DFT results

We ran r2SCAN+U on MnWMoO6 [Pc] and found that its stiffness coefficient c44 is 76.8 GPa, its stiffness coefficient c55 is 77.0 GPa, its stiffness coefficient c66 is 171 GPa, its stiffness coefficient c15 is -7.7 GPa, its stiffness coefficient c25 is -0.9 GPa and its stiffness coefficient c35 is -1.0 GPa. When SrIrO3 (Pnma) is measured, the band gap is 0 eV (a metal, no gap). When SrIrO3 [P63/mmc] is calculated with HSE06 hybrid DFT, the computed band-gap energy is 0.00 eV. We ran r2SCAN meta-GGA on Ca4Au3 [R-3m] and found that its Drude plasma frequency is 3.46 eV, its r.m.s. Fermi speed is 3.81 ×10⁵ m/s, its interconnect figure of merit ρλ is 18.8 ×10⁻¹⁶ Ω m², its minimum plasma frequency is 3.33 eV, its max. plasma freq. is 3.52 eV and its ρλ product along the best axis is 18.2 ×10⁻¹⁶ Ω m². When LiCaRuGa3 [R3m] is calculated with DFT (PBEsol), the wavenumber of the lowest-lying optical phonon at the Brillouin zone centre (negative if imaginary) is 107.0 cm^-1. When LaTiF7 [P21/c] is calculated with r2SCAN shifted to the HSE06 gap, the refractive index along the b axis at 589 nm is 1.55, the 589 nm refractive index for polarization 14° off the c-axis is 1.56 and the refractive index at 589 nm in a direction 15° from the a axis is 1.57. We ran r2SCAN meta-GGA on Pd14AuIn [Amm2] and found that its mean Bader basin volume V_Bader of Pd is 15.3 Å^3, its mean Bader basin volume V_Bader of Au is 17.4 Å^3 and its mean Bader basin volume V_Bader of In is 13.9 Å^3. When Cd4SSe2Te [R3m] is calculated with PET-MAD-S 1.6 (machine-learned potential), the wavenumber of the lowest-lying optical phonon at the Brillouin zone centre (negative if imaginary) is 41.90 cm^-1. We ran r2SCAN meta-GGA on K6Ag6BrF23 [Cm] and found that its ΔHf is -1.86 eV atom⁻¹. When Mo6IrCu [Pm-3] is calculated with HSE06 hybrid DFT, the computed band-gap energy is 0.00 eV. We ran r2SCAN+rVV10 on hydrodresserite (BaAl2(CO3)2(OH)4·3H2O) and found that its stiffness coefficient c44 is 21.8 GPa, its stiffness coefficient c55 is 40.2 GPa, its stiffness coefficient c66 is 14.6 GPa, its stiffness coefficient c14 is -3.1 GPa, its stiffness coefficient c15 is -4.7 GPa and its stiffness coefficient c16 is -5.4 GPa. When Heusler Ru2TiSn [Fm-3m] (calculated at 300 K) is calculated with r2SCAN meta-GGA, the force from third-order IFCs as % of that from second-order IFCs at classical thermal displacements is 12, the four-phonon scattering as a percentage of all scattering of heat-carrying phonons is 5 and the coherence contribution to lattice thermal conductivity in percent is 1. We ran r2SCAN+U on a (0001)-oriented MnSiF6 surface [R-3] (terminated by half a layer of Mn over 3 F) and found that its surface energy per unit area is 0.71 J/m².